Calculated properties

Formula & Symmetry & System & Theory & Pourbaix decomposition energy at pH 7 and 1.23 V [eV/atom] & Mole fraction of constituent elements other than O and H leached or evolved as gas at 1.23 V, pH 7 [%] & Volume of O-bearing solid corrosion products normalized to the volume of material consumed (pH 7, 1.23 V) \\
\hline
AgHg2GaSe4 & I-42m & pH: 7 & a Pourbaix diagram (r2SCAN+rVV10, with tabulated energies of ions and oxides) & 2.19 & 88 & 0.1 \\